First-principles data

Q: What does isotropic Eliashberg theory in r2SCAN give for hexagonal Re3Pd (space group #194)?
A: The superconducting critical temperature Tc (isotropic Migdal–Eliashberg, r2SCAN) is 0.0 K.

Task: estimate the r²SCAN result for Li2Al3 (space group I41/amd).
Answer: cell volume per atom 18.2 Å3/atom

Q: What does GGA-PBE give for CsCl-type ruthenium aluminide?
A: The mean density of states in a window of roughly ±0.2 eV centred on EF is 0.813 states/eV per atom, the ⟨vF⟩ is 5.450 10⁵ m/s, the direction-averaged ωp is 7.688 eV and the directionally averaged resistivity–mean free path product is 5.631 10⁻¹⁶ Ω m².

Q: What does r2SCAN+U give for tetragonal CdFeCl4 (space group #112)?
A: The density is 2.97 g cm⁻³ and the energy relative to competing phases is 86 meV per atom.

Q: What does GGA-PBEsol give for Na3As-type lithium phosphide ((11-20) in-plane biaxial strain of -1%)?
A: The electron effective mass is 0.28 m0.

Experimentally, Cu2O (cuprite, Pn-3m) at ambient pressure has an electron mass of 0.985 m_e (time-resolved cyclotron resonance).
Q: What does TPSS give for cuprite (cuprous oxide) (at 8 GPa)?
A: The electron effective mass is 0.95 m0.

Task: estimate the PET-OMAD-S (machine-learned potential) result for tetragonal TiAgAl2 (space group #123) (remark: without LO-TO splitting).
Answer: top zone-centre optical mode 330 cm-1

Task: estimate the GGA-PBE result for hexagonal Li2Mg (space group #191).
Answer: density 1.04 g cm⁻³, energy relative to competing phases 2 meV per atom, E_coh per atom 1.61 eV atom⁻¹ and N(EF) 0.55 per eV per atom